Computed values

1. CaAu6Zn3 (space group P1): r2SCAN meta-GGA interband contribution to ε_2 at 3 eV 6.9, interband contribution to ε_2 at 5 eV 4.4
2. 3C-SiC (space group F-43m): DFT (PBEsol) (remark: without LO-TO splitting) highest Γ-point phonon frequency 789 cm⁻¹; vs experiment: highest zone-centre phonon 797.5 cm⁻¹ (3C (zinc blende), 292 K, FTIR reflectance)
3. CdAt2 (space group R-3m), under 0.5 GPa pressure: HSE06+D3 lattice constant a 4.344 Å, unit cell dimension c 21.16 Å, density ρ 7.672 g/cc, mean NN distance 3.074 Å, min. Cd–1NN distance 3.074 Å, distance from cadmium to the furthest atom in its first coordination sphere 3.074 Å
4. Ca5AgAu4 (space group P4/mmm): r2SCAN meta-GGA volume-normalised absorption cross-section of a small spherical particle in water over 400–700 nm 41 μm²/μm³, volume-normalised absorption cross-section of a small spherical particle in water over 700–1350 nm 6.8 μm²/μm³
5. Ge3Si (space group P3m1): the study of doping limits (r2SCAN, against HSE06's band edges) p-type dopability limit above the valence band edge -1.68 eV, n-type dopability limit below the conduction-band minimum (CBM) -0.63 eV
6. Ti2GeN (space group P6_3/mmc): r2SCAN meta-GGA superconducting pairing gap 0.20 meV, spread in the pairing gap Δ 81 %, London magnetic penetration depth 46 nm, ξ 380 nm, phonon-enhanced Sommerfeld coefficient 6.7 mJ/(K² mol of formula units), Fermi-level density of states g(E_F) summed over spin 0.48 per eV per atom
7. LaMgAg4Al2 (space group R-3m): r2SCAN meta-GGA volume-normalised absorption cross-section of a small spherical particle in water over 400–700 nm 23 μm²/μm³, volume-normalised absorption cross-section of a small spherical particle in water over 700–1350 nm 4.0 μm²/μm³
8. α-NaFeO2-type SrHfN2 (space group R-3m), C on N's site, in the growth that favours it most: r2SCAN with HSE06 band edges (remark: further charges may be stable) E_form at the VBM (q = +3) 0.35 eV, E_form at the VBM (q = +2) 1.36 eV, E_form at the VBM (q = +1) 1.60 eV, E_form at the VBM (q = 0) 2.11 eV, E_form at the VBM (q = -1) 2.81 eV
9. KCl (110)/CuGaTe2 (110) stack: r2SCAN+rVV10 with HSE06 band edges valence band lineup (KCl measured from CuGaTe2) -4.19 eV, conduction band lineup (KCl measured from CuGaTe2) 1.20 eV
10. alpha-CsCl (space group Pm-3m): r2SCAN0 c33 38.0 GPa, c44 9.2 GPa, c66 9.2 GPa; vs experiment: C44 8.063 GPa (300 K)
11. YCu2Ge2 (space group I4/mmm): r2SCAN meta-GGA electrical resistivity along the a axis at 300 K 13 micro-ohm cm, c-axis resistivity at 300 K 15 micro-ohm cm
12. Cs2KGaH6 (space group Fm-3m): r2SCAN meta-GGA energy above hull (E_hull) 47 meV/atom, cohesive energy 2.14 eV atom⁻¹, density ρ 3.65 g/cc
13. Be2Zn3SSe4 (space group Cm), (010) surface, 5.7 Å film: DFT (PBEsol) surface ionization potential 5.85 eV
14. Sr2CePtO6 (space group P2_1/c): HSE06 hybrid DFT calculated VBM–CBM gap 3.18 eV
15. Pd(IO3)2 (space group Pbca), interstitial Cu: r2SCAN+rVV10 with HSE06 band edges ZPL (h⁺ capture at q = 0) 1.99 eV, relaxation energy for hole capture in charge state 0 0.36 eV, emission peak energy for radiative hole capture in charge state 0 1.63 eV, emission linewidth at 300 K for hole capture by the 0 charge state 0.39 eV
16. Ba8Bi8HCl39 (space group P2): HSEsol calculated VBM–CBM gap 2.64 eV
17. ZnGaAsS (space group R3m), Mg dopant on a Ga site, Δμ at the growth limit of lowest defect ΔH_f: r2SCAN with HSE06 band edges defect formation energy E^f for a mid-gap Fermi level 0.81 eV
18. CuAuF4 (space group I4/mcm): r2SCAN meta-GGA solar absorptance α_s (opaque) 81 %, visible light transmission (VLT) through a 10 nm film 88 %, hyperbolic spectral bandwidth Δ(ħω) 0.00 eV, ⟨ε_2^inter⟩ (800–2500 nm) 6.2
19. SrBi2O6 (space group P-31m), based on the r2SCAN crystal structure: B3LYP calculated VBM–CBM gap 3.02 eV; vs experiment: optical gap 2.0 eV (diffuse reflectance)
20. KEuI3 (space group Cmcm): r2SCAN+rVV10 shifted to the HSE06 gap threshold energy for direct absorption of 1 per micrometer 3.18 eV, calculated absorption onset energy minus bandgap 0.07 eV, threshold energy for direct absorption of 10 per micrometer 4.03 eV, optical absorption coefficient for vertical transitions at a wavelength of 589 nm 0.00 per μm, ideal solar cell efficiency η (thickness L = 0.5 μm, direct absorption) 2.8 %
21. SrCu2Sn (space group R-3m): r2SCAN meta-GGA mean atomic volume 22.8 Å3/atom
22. C16H17IN2O3 (space group P-1): HSE06 hybrid DFT calculated VBM–CBM gap 4.19 eV
23. TaNbWMo3 (space group Pm), keeping the TaNbWRu3 lattice: r2SCAN meta-GGA density of states within about 0.2 eV of the Fermi energy 0.472 states/eV per atom, unscreened plasma energy averaged over polarisation directions 7.762 eV, mean ρ_0 × λ over crystal directions 7.605 10⁻¹⁶ Ω m²
24. Ge3Sn6C (space group R3m): PET-OMAD-S (machine-learned potential) mean atomic volume 27.0 Å3/atom
25. Ba3SiSe (space group Imma): SG4 mean atomic volume 41.5 Å3/atom
26. YNi6Si6 (space group P-4b2): r2SCAN meta-GGA (remark: metallic, and in good metals electrons carry most of the heat) Pugh's ductility index (B/G) 2.09, longitudinal wave speed c_L 6.96 km/s, S-wave velocity V_S 3.76 km/s, Debye-averaged speed of sound 4.20 km/s, Debye temperature 538 K, κ_L,min 1.5 W/m·K
27. Y2TaRu5Si2 (space group P4/mbm): r2SCAN meta-GGA volume-normalised absorption cross-section of a small spherical particle in water over 400–700 nm 8.3 μm²/μm³, volume-normalised absorption cross-section of a small spherical particle in water over 700–1350 nm 3.7 μm²/μm³
28. Fe11Co2Pt3 (space group Pm-3m), (2 2 1) facet: r2SCAN meta-GGA surface energy γ 2.39 J/m2
29. InGa6As5Sb2 (space group Imm2): PET-MAD-S 1.6 (machine-learned potential) Debye temperature Θ_D from the average sound velocity 283.6 K
30. Ba3Ga2Sb4 (space group C2/m): r2SCAN+rVV10 barycentre of the filled part of the Sb 5s band referenced to the Fermi energy -8.85 eV, Sb 5p electron count per atom (filled states) 4.1, barycentre of the filled part of the Sb 5p band referenced to the Fermi energy -2.07 eV
31. Sr5Bi3 (space group P6_3/mcm): r2SCAN+rVV10 mean atomic volume 37.9 Å3/atom
32. MnPO4 (space group C2/c): r2SCAN+U calculated VBM–CBM gap 1.81 eV